Simulation summary

## Cd₅Rh₄Gd (P4/m, tetragonal)
r2SCAN meta-GGA results
volume: 17.8 Å³/atom

## MnMg₂N₃ (Cmc2₁, orthorhombic)
DFT (PBE) results
volume: 12.0 Å³/atom

## hcp Zn (P63/mmc)
DFT (PBE) results
volume: 15.2 Å³/atom
experiment: volume = 15.21 Å³/atom (diffraction)

## AuCu3-type Pd₃Sc
rev-vdW-DF2 results
volume: 15.8 Å³/atom
experiment: volume = 15.63 Å³/atom (diffraction)